## InAl2N3 (I-4m2)
r²SCAN results
mean electron mass: 0.23 electron masses

## GdZr4N5 (P4/nmm)
r²SCAN results
shear modulus: 147 GPa
Young's modulus: 363 GPa

## beta-AgI (P63mc)
PBEsol results
elastic constant C33: 48.44 GPa
elastic constant C44: 5.45 GPa
Poisson's ratio (Hill average): 0.412
longitudinal speed of sound in a polycrystal: 2.710 km/s
transverse speed of sound in a polycrystal: 1.047 km/s
elastic Debye temperature: 109.7 K
expt.: C33 35.4 GPa (β, single crystal, 298 K, constant electric field), C44 3.73 GPa (295 K), Poisson's ratio 0.4 (β), Debye temperature 116 K (β, single crystal); AgI (B3, F-43m): longitudinal speed of sound 2.28 km/s (polycrystal), transverse speed of sound 0.86 km/s (polycrystal)

## half-Heusler MgCuBi
LDA results
lowest optical phonon at the zone centre (negative if imaginary): 148.4 cm⁻¹

## zinc-blende aluminum antimonide, +1.5% uniaxial strain along [110]
HSEsol results
computed band gap: 1.65 eV
expt.: unstrained AlSb (F-43m): band gap 1.6 eV (300 K)

## L12 YTl3
PBEsol results
phonon-limited resistivity at 300 K along the best direction: 16.02 μΩ cm
ratio of the highest to the lowest resistivity by direction: 1.00
phonon-limited resistivity at 77 K by Ziman's formula: 3.54 μΩ cm
rise of the phonon-limited resistivity with temperature at 300 K: 0.34 % per K
Drude lifetime of the electrons at 300 K: 7.5 fs
plasma energy in PBEsol: 6.40 eV

## LiTaN2 (I4_1/amd)
HSE06 results
computed least direct gap: 1.01 eV

## ThCu2P2 (P-3m1)
r²SCAN results
computed band gap with spin-orbit coupling, negative for an overlap: 0.22 eV

## TiS3 (P21/m), sheet, 1 layer
optB88-vdW results
cleavage energy: 0.43 J/m²

## cadmium metaphosphate (P-31m)
PET-OMat-S (machine-learned potential) results
lowest optical phonon at the zone centre (negative if imaginary): 130.6 cm⁻¹
mean lattice thermal conductivity at 300 K: 14.07 W/(m K)
lattice thermal conductivity across the c axis at 300 K: 18.45 W/(m K)
lattice thermal conductivity along the c axis at 300 K: 5.320 W/(m K)
mean lattice thermal conductivity at 300 K with a single isotope of each element: 14.25 W/(m K)

## ordered Mg0.5Zn0.5O (P-6m2), -1% uniaxial strain along [1-100]
PBEsol results
lattice constant a: 3.451 Å
lattice constant c: 4.288 Å
density: 4.532 g/cm³
mean distance to the nearest neighbour: 2.000 Å
shortest distance from Zn to its first shell of neighbours: 2.001 Å
longest distance from Zn to its first shell of neighbours: 2.144 Å

## gold(I) chloride (Cmme)
r²SCAN results
mean electron mass: 1.12 electron masses

## KYMn2O6 (P4/mmm)
r²SCAN results
volume: 10.5 Å³ per atom

## Co3NiCu2 (C2/m)
SevenNet-0 (machine-learned potential) results
energy of formation: 0.11 eV per atom

## BiSbSeTe2 (P2/m), sheet, 1 layer
PET-OMat-S+D3(BJ) (machine-learned potential) results
cleavage energy: 0.39 J/m²

## BaNd2Fe2O7 (P4_2/mnm)
r2SCAN+U results
energy to give off O2: 6.62 eV per molecule
mass that the first step gives off as O2: 7.4 %

## Ag2HgSnS4 (I-4)
r2SCAN+rVV10 results
energy of formation: -0.29 eV per atom

## Na5YO4 (Immm)
r²SCAN results
energy of formation: -1.98 eV per atom

## hawleyite (cadmium sulfide), +3.6% uniaxial strain along [111]
PBEsol results
volume: 25.1 Å³ per atom
expt.: unstrained CdS (F-43m): volume 24.81 Å³/atom (diffraction)

## La4BiSb3 (Pm-3m)
PBEsol results
energy of formation: -1.21 eV per atom

## vacancy-ordered double perovskite rubidium hexabromostannate
PBEsol results
remark: without LO-TO splitting
top optical phonon: 211 cm⁻¹

## LiHf2TiN4 (I-4m2)
PBEsol, Reuss's bound at 300 K results
Reuss bulk modulus at 300 K by PBEsol: 228 GPa

## molybdenum trioxide (P6_3), temperature: 1200
PET-MAD results
mean linear thermal expansion from 300 K to 1200 K in dynamics under a universal potential: 9.9 10⁻⁶/K
largest less least expansion among the cell's axes, from 300 K to 1200 K, in dynamics under a universal potential: 3.0 10⁻⁶/K

## AcPd3 (R-3m)
r²SCAN results
net moment: 0.00 μB per atom